Calculated properties

Calculations on Sn3NiSr [I4mm] with DFT (r2SCAN) (remark: without LO-TO splitting) yield a highest zone-center phonon frequency of 216 cm⁻¹. Calculations on NaHCl2 [R-3m] with DFT (r2SCAN) yield a mean Bader charge (Na) of 0.89 e, a mean Bader charge (H) of 0.43 e and a mean Bader charge (Cl) of -0.66 e. When TbO2H2Cl (P21/m) is measured, the volume is 11.88 Å³/atom (140 K, diffraction). Calculations on TbO2H2Cl [P21/m] with DFT (r2SCAN) yield a volume of 11.9 Å³ per atom. With DFT (r2SCAN), we obtain for GaPt2Hf2Sb [I-42d] a formation energy of -1.08 eV per atom. With DFT (r2SCAN), we obtain for Ga2BaO3S [Imm2] an electrons per atom (filled shells, Ba 5p) of 5.9, a band centre from the valence band top (filled shells, Ba 5p) of -10.74 eV, an electrons per atom (filled shells, Ga 4s) of 0.6, a band centre from the valence band top (filled shells, Ga 4s) of -5.64 eV, an electrons per atom (filled shells, Ga 4p) of 1.0 and a band centre from the valence band top (filled shells, Ga 4p) of -3.73 eV. Calculations on Ga2FeTa3Zr3 [P-62m] with DFT (r2SCAN) (remark: metallic, and in good metals electrons carry most of the heat) yield a bulk over shear modulus of 1.89, a longitudinal sound speed of 5.02 km/s, a transverse sound speed of 2.79 km/s, a mean sound speed of 3.11 km/s, a Debye temperature of 352 K and a minimum lattice thermal conductivity of 0.85 W/(m K). With DFT (r2SCAN), we obtain for Fe8La21Si7C12 [Fm-3m] a nearest neighbours (Fe–C) of 1.89 Å, a nearest neighbours (La–C) of 2.60 Å and a nearest neighbours (La–Si) of 3.25 Å. Calculations on melt-quenched amorphous ZrScHfAlOx (Zr:Sc:Hf:Al = 46:22:18:14) with r²SCAN+rVV10 (remark: a learned potential made the glass) yield a density of 5.66 g/cm³. With r²SCANh, we obtain for orthoferrosilite (ferrous metasilicate) a computed least direct gap of 2.49 eV. With r²SCAN+U, we obtain for HfVF6 [C2/m] a formation energy of -3.68 eV per atom. Calculations on the (110) surface of Fe7Si [I4/mmm] (ending in Fe3Si over 4 Fe and, on the other side, ending in 4 Fe over Fe3Si) with DFT (r2SCAN) yield a mean surface energy of 2.39 J/m² and a mean tensile surface stress averaged over directions of 2.4 N/m. With DFT-PBEsol, we obtain for TiBaP2S8 [P-3] (+3% biaxial strain in the (0001) plane) (remark: doubtful) a mean electronic relative permittivity of 11.06 and a long-wavelength refractive index (mean over directions) of 3.326. With r²SCAN+rVV10, we obtain for Bi2PdSr6 [P-62m] a mean Bader charge (Sr) of 1.21 e, a mean Bader charge (Pd) of -2.93 e and a mean Bader charge (Bi) of -2.15 e. With hybrid DFT (HSE06), we obtain for La5O2NS4 [C2/m] a computed band gap of 2.27 eV. Calculations on InAg2La3 [P4/mmm] with DFT (r2SCAN) yield a resistivity times mean free path along worst axis of 19.1 ×10⁻¹⁶ Ω m². With r²SCAN+rVV10, we obtain for cubic PbS(100) with a rhombohedral Ni3Se2(10-11) overlayer a shortest distance across of 2.34 Å.